We ran r2SCAN+U on SrCoO3 (C2/c) and found that its ΔE<sub>hull</sub> is 7 meV atom⁻¹ and its crystallographic density D<sub>x</sub> is 5.34 g/cc. Experimentally, SrCoO3 (perovskite, Pm-3m) has a density of 5.605 g/cm³ (from unit-cell volume).
We ran r2SCAN on Nb3Ru4Zn (I4/mmm) and found that its modulus of rigidity (G) is 96.9 GPa, its E-modulus is 257 GPa, its Poisson's ratio (μ) is 0.33, its crystallographic density D<sub>x</sub> is 10.3 g/cc, its hydrostatic bulk modulus is 245 GPa and its universal anisotropy index A^U is 0.10.
When a Cu<sub>Ti</sub> center in tetragonal perovskite BaTiO<sub>3</sub> is calculated with DD-RSH-CAM (remark: further charges may be stable; By its imaginary polar vibration the perfect crystal would distort at 0 K, and these numbers are for the undistorted form), the ZPL (e⁻ capture at q = -1) is 3.27 eV, the Franck–Condon shift for electron capture at charge -1 is 1.24 eV, the mean phonon energy E<sub>ph</sub> for capture of an electron by the -1 charge state is 55 meV, the lower bound on the Huang–Rhys factor S for electron capture in charge state -1 is 22.6, the classical NMP barrier (e⁻ capture, initial charge state -1) is 0.84 eV and the emission maximum assuming radiative electron capture by a center of charge -1 is 2.04 eV.
We ran r2SCAN on cubic La<sub>2</sub>Pd<sub>6</sub>As (Fm-3m, #225) and found that its formation energy per atom is -0.81 eV/atom.
We ran PET-OMat-S (machine-learned potential) on rhombohedral YSc<sub>2</sub>AlN<sub>4</sub> (R-3m, #166) (+1.6% isotropic strain within the (10-10) plane) and found that its frequency of the lowest Γ-point optical mode (negative values denote imaginary frequencies) is 108.3 cm^-1.
We ran r2SCAN on trigonal SrMg<sub>2</sub>N<sub>2</sub> (P-3m1, #164) (at a temperature of 600 K) and found that its a-axis lattice thermal conductivity of a single 100 nm grain is 4.3 W/(m·K), its lattice thermal conductivity κ<sub>L</sub> of an individual 100 nm crystallite along the b axis is 4.3 W/(m·K) and its κ<sub>L</sub> ∥ c (within one 100 nm grain) is 2.5 W/(m·K).
We ran r2SCAN on tetragonal Cd<sub>2</sub>OS (I-42d, #122) and found that its pressure coefficient of the band gap dE_g/dP is 16.6 meV/GPa, its calculated band gap volume deformation potential is -1.35 eV, its calculated direct band gap deformation potential ∂E<sub>g</sub>,dir/∂ln V is -1.35 eV and its hydrostatic bulk modulus is 81.4 GPa.
We ran r2SCAN on monoclinic FeV<sub>2</sub>Te<sub>4</sub> (C2/m, #12) and found that its Fe-projected spin moment magnitude from a calculation with spin-orbit coupling is 3.30 μB, its V-projected spin moment magnitude from a calculation with spin-orbit coupling is 2.17 μB and its net μ<sub>spin</sub> (SOC) is 7.99 μB per formula unit.
When CuAlSi2TeSe5 (P2) is calculated with HSE06, the calculated smallest direct band-gap energy E<sub>g</sub>,dir is 1.84 eV and the calculated band-gap energy (incl. SOC) is 1.80 eV.
When a (100) slab of tetragonal Ir<sub>2</sub>B (P4<sub>2</sub>/mnm, #136) is calculated with r2SCAN, the workfunction is 5.24 eV.
We ran r2SCAN+rVV10 on orthorhombic CsNpCuPo<sub>3</sub> (Cmcm, #63) and found that its number of electrons in occupied 5p states per Cs atom is 6.0, its E<sub>F</sub>-referenced center of mass of the occupied Cs 5p partial DOS is -8.82 eV, its number of electrons in occupied 6d states per Np atom is 2.3, its E<sub>F</sub>-referenced center of mass of the occupied Np 6d partial DOS is -2.78 eV, its number of electrons in occupied 5f states per Np atom is 4.1 and its E<sub>F</sub>-referenced center of mass of the occupied Np 5f partial DOS is -0.89 eV.
When monoclinic Fe<sub>2</sub>(C<sub>2</sub>O<sub>4</sub>)(HPO<sub>4</sub>)<sub>2</sub>·4H<sub>2</sub>O (P2<sub>1</sub>/c, #14) is calculated with r2SCAN+U+rVV10, the Pugh's ratio B/G is 1.87, the speed of sound (longitudinal) is 5.22 km s⁻¹, the shear wave velocity is 2.92 km s⁻¹, the average elastic wave velocity v<sub>m</sub> is 3.25 km s⁻¹, the θ<sub>Debye</sub> is 459 K and the amorphous limit of the lattice thermal conductivity is 1.4 W/(m·K).
When trigonal Ca<sub>2</sub>In<sub>2</sub>S<sub>5</sub> (P-3m1, #164) (at a temperature of 300 K) is calculated with r2SCAN+rVV10, the phonon frequency below which 50% of the heat is carried is 65 cm^-1 and the phonon frequency below which 90% of the heat is carried is 118 cm^-1.
When hexagonal Ta<sub>2</sub>CSeS (P6<sub>3</sub>mc, #186) is calculated with r2SCAN+rVV10, the calculated VBM–CBM gap is 0.00 eV.
We ran r2SCAN+rVV10, against HSE06's band edges on a Sb<sub>Te</sub> center in orthorhombic MgTe<sub>2</sub>O<sub>5</sub> (Pbcn, #60) and found that its acceptor ionization energy is 0.75 eV and its depth of the defect's deepest level from the nearer band edge is 0.75 eV.
We ran r2SCAN on trigonal Mo<sub>2</sub>C (P-31m, #162) and found that its electron–phonon coupling constant λ is 1.03, its Σλ_ν/λ for the three lowest phonon branches (ν = 1–3) is 24 %, its superconducting critical temperature T<sub>c</sub> is 15 K, its anisotropic superconducting transition temperature is 15 K, its McMillan T<sub>c</sub> is 16 K and its critical temperature T<sub>c</sub> estimated with the Allen–Dynes equation is 17 K. In the lab, Mo2C (Pbcn) shows an electron–phonon coupling constant of 0.51 (polycrystal, by McMillan's formula, inverted McMillan formula). In the lab, Mo2C (phase not stated) shows a superconducting temperature of 2.9 K.